{"compound": "Heusler MnCo2Si", "space_group": "Fm-3m", "expt.": "volume 11.09 Å³/atom (diffraction)", "method": "LDA", "mean atomic volume [Å³ per atom]": 11}